First-principles data

FeNi3 (Pmmm); DFT (r2SCAN); V/N 11 Å³ per atom; vs experimental value: FeNi3 (Pm-3m): volume = 11.14 Å³/atom (diffraction)
Cs2ThCl6 (P-3m1); r²SCAN+rVV10; V/N 33 Å³ per atom; vs experimental value: volume = 33.68 Å³/atom (diffraction)